DFT results

According to r2SCAN, BaZrSi2O7 (space group P2_1/c, no. 14) (remark: without LO-TO splitting) has a highest phonon wavenumber at q = 0 (without LO–TO splitting) of 1094 cm⁻¹. According to r2SCAN+rVV10, the (01-15) facet of C18H6Ca3O12 (space group R-3, no. 148) (outermost layer O (out of CO3), subsurface CO2 (out of CO3), H and HC3O, from the bulk band edges) has a surface ionisation energy of 7.39 eV. At the r2SCAN+rVV10 level, Na3AcSb2Se6 (space group C2/m, no. 12) shows an E above hull of 23 meV per atom, a cohesion energy of 3.57 eV per atom, a mass per unit volume of 5.20 g/cm^3 and a formation enthalpy with spin-orbit coupling of -1.139 eV per atom. At the PBEsol level, CrCo3 (space group Pmmm, no. 47) shows a lowest optical phonon frequency at Γ (imaginary shown as negative) of 157.4 cm⁻¹. At the r2SCAN+rVV10 level, NaLi3Tl2Bi2 (space group P-3m1, no. 164) shows a heat of formation of -0.37 eV per atom. At the DD-r2SCANH with spin-orbit coupling level, Ga4Al2Te3S3 (space group Cm) shows an Eg^dir − Eg (DD-r2SCANH) of 0.19 eV. At the r2SCAN+rVV10 with HSE06 band edges level, the Te_Se defect in Mg2Cd2Te3Se (space group C2, no. 5) (Δμ at the growth limit of lowest defect ΔHf) (remark: Its formation energy is below zero at every Fermi level, so either the crystal takes up this defect in bulk, or a competing phase that would limit it isn't listed) shows a formation energy at the VBM for charge state +2 of 0.29 eV and a formation energy at the VBM for charge state 0 of -0.25 eV. At the r2SCAN level, NaTiVS4 (space group Cm) shows a Na phonon band center of 142 cm⁻¹, a Ti phonon band center of 180 cm⁻¹, a V phonon band center of 189 cm⁻¹ and a S phonon band center of 250 cm⁻¹. At the r2SCAN+rVV10 level, SrInPuCl6 (space group P-31c, no. 163) shows a Pu magnetic moment of 4.71 Bohr magnetons. At the r2SCAN level, RuB3 (space group P-3m1) shows a magnetic moment of 0.00 μ_B/atom. At the r2SCAN+rVV10 level, the YIr2(110)/ZnSnSb2(110) interface shows a shortest interfacial contact distance of 2.52 Å and a dipole potential step across the interface of 0.28 eV. At the r2SCAN level, Y10Sn3As3 (space group P-62m, no. 189) shows an ε1 at 633 nm of 5.3 and an imaginary dielectric function ε2(633 nm) of 16. According to r2SCAN, MnCoIrSi (space group F-43m, no. 216) has an unsigned on-site spin magnetic moment (Mn, w/ SOC) of 3.41 Bohr magnetons, an unsigned on-site spin magnetic moment (Co, w/ SOC) of 1.47 Bohr magnetons, an unsigned on-site spin magnetic moment (Ir, w/ SOC) of 0.23 Bohr magnetons and a total spin magnetization with SOC of 5.00 μB per formula unit. According to r2SCAN, TmRuGa3 (space group Pm-3m, no. 221) has an average Bader volume of Tm of 14.7 Å³, an average Bader volume of Ru of 19.6 Å³ and an average Bader volume of Ga of 16.8 Å³. At the r2SCAN level, the (10-11) surface of PbSb2O6-type CaSb2O6 (space group P-31m) (ending in O over O and Sb) shows an energy of filled surface states above the top of the valence band of 0.75 eV and a direction-averaged surface stress (tensile positive) of 1.0 N/m. According to r2SCAN, Mn3GeC (space group I4/mcm, no. 140) has a per-axis rms displacement of Mn atoms from equilibrium at 0 K of 0.040 Å, a per-axis rms displacement of Ge atoms from equilibrium at 0 K of 0.039 Å and a per-axis rms displacement of C atoms from equilibrium at 0 K of 0.054 Å. At the HSE06 level, IrPtCuAl3 (space group Pmm2, no. 25) shows a calculated band-gap energy of 0.00 eV. According to PBEsol, the (3 0 1) facet of tetragonal Ta (space group P4_2/mnm, no. 136) has a surface energy σ of 2.88 J/m^2. Experiment gives Ta (bcc, Im-3m) a mean surface energy of 2.8 J/m². According to r2SCAN+rVV10, BaAl2O4 (space group P6322) has an average volume per atom of 14.7 Å³ per atom. As measured, it has a volume of 14.82 Å³/atom (diffraction). According to r2SCAN, CuAg8In2 (space group C2/m, no. 12) has a DOS(EF) of 0.27 per eV per atom. At the r2SCAN level, Ba3SnTa2O9 (space group P-3m1, no. 164) shows an incompressibility of 114 GPa. At the r2SCAN+rVV10 level, La3GaSe6 (space group Cmc2_1, no. 36) shows a nearest-neighbour Ga–Se distance of 2.40 Å and a nearest-neighbour La–Se distance of 2.91 Å. According to r2SCAN + spin-orbit coupling, In3SeF7 (space group P3m1, no. 156) has a spin-orbit-induced spin splitting in the valence band of 0.00 meV, a spin splitting ΔCB of 0.00 meV and a spin-splitting parameter α of the conduction band of 0.11 eV Å. According to PBEsol, Nb2AsP (space group Pc) has a heat of formation of -0.91 eV per atom.